{"compound": "Ga₂Nb₃Br₉", "space_group": "C2/m, no. 12", "method": "r2SCAN+rVV10", "E_form [eV atom⁻¹]": -0.91}
{"compound": "BBO", "space_group": "P2₁/c, no. 14", "method": "r2SCAN meta-GGA", "E_form [eV atom⁻¹]": -2.90}
{"compound": "LiMnSb", "space_group": "P4/nmm, no. 129", "method": "r2SCAN meta-GGA", "E_form [eV atom⁻¹]": -0.52}
{"compound": "Sc₂Ni₃As", "space_group": "P6₃/mmc, no. 194", "method": "r2SCAN meta-GGA", "E_form [eV atom⁻¹]": -0.71}
{"compound": "Mg₃Ga₄Se₆S₃", "space_group": "P3̄m1, no. 164", "method": "r2SCAN+rVV10", "E_form [eV atom⁻¹]": -1.06}
{"compound": "Ba₂MnSbO₆", "space_group": "I4/mmm, no. 139", "method": "r2SCAN+U", "E_form [eV atom⁻¹]": -2.50}
{"compound": "MgIr₂Al", "space_group": "P4/mmm, no. 123", "method": "r2SCAN meta-GGA", "E_form [eV atom⁻¹]": -0.77}
{"compound": "Sr2CuO2(CO3)", "space_group": "P-421m", "method": "r2SCAN meta-GGA", "E_form [eV atom⁻¹]": -2.20}
{"compound": "HfWC", "space_group": "P3m1, no. 156", "method": "DFT (PBE)", "E_form [eV atom⁻¹]": -0.45}
{"compound": "H₂₀Si₁₇O₇F₁₄", "space_group": "P1, no. 1", "method": "r2SCAN+rVV10", "E_form [eV atom⁻¹]": -1.55}
{"compound": "La3Ir4Ga4", "space_group": "I-43m", "method": "r2SCAN meta-GGA", "E_form [eV atom⁻¹]": -0.81}
{"compound": "BaMnFe₄O₈", "space_group": "P6̄2m, no. 189", "method": "r2SCAN+U", "E_form [eV atom⁻¹]": -1.94}
{"compound": "Li2MgIr", "space_group": "Fm-3m", "method": "DFT (PBE)", "E_form [eV atom⁻¹]": -0.09}
{"compound": "Rb2Ag2Ni(CN)4", "space_group": "C2/m", "method": "r2SCAN meta-GGA", "E_form [eV atom⁻¹]": 0.02}
{"compound": "D011 nickel trialuminide", "experiment": "formation enthalpy = -36 kcal/mol (orthorhombic, 298 K)", "method": "MACE-MPA-0 (machine-learned potential)", "E_form [eV atom⁻¹]": -0.41}
{"compound": "LiV2ReO9", "space_group": "P4/n", "method": "r2SCAN meta-GGA", "E_form [eV atom⁻¹]": -2.21}
{"compound": "CdVO2Se", "space_group": "P4/mmm", "method": "DFT (PBE)", "remark": "doubtful: it includes the strain energy of another functional's geometry", "E_form [eV atom⁻¹]": -1.28}
{"compound": "double perovskite Ca₂CrOsO₆", "method": "DFT (PBE)", "E_form [eV atom⁻¹]": -2.13}
{"compound": "Cs₂AgLuI₆", "space_group": "Fm3̄m, no. 225", "method": "r2SCAN+rVV10", "E_form [eV atom⁻¹]": -1.40}
{"compound": "K₂BiScTe₄", "space_group": "P2/m, no. 10", "method": "r2SCAN meta-GGA", "E_form [eV atom⁻¹]": -1.10}
{"compound": "InGaN₂", "space_group": "R3m, no. 160", "method": "DFT (PBEsol)", "E_form [eV atom⁻¹]": -0.25}
{"compound": "TlPaF₆", "space_group": "Cmme, no. 67", "method": "r2SCAN meta-GGA", "E_form [eV atom⁻¹]": -3.59}
{"compound": "Sn₂SiGe₃", "space_group": "Imm2, no. 44", "method": "DFT (PBE)", "remark": "doubtful: it includes the strain energy of another functional's geometry", "E_form [eV atom⁻¹]": 0.10}
{"compound": "zirconium ditelluride", "space_group": "P3̄m1, no. 164", "experiment": "formation enthalpy = -294.1 kJ/mol (powder, 298.15 K, fluorine combustion calorimetry)", "method": "rSCAN", "remark": "doubtful: it includes the strain energy of another functional's geometry", "E_form [eV atom⁻¹]": -1.02}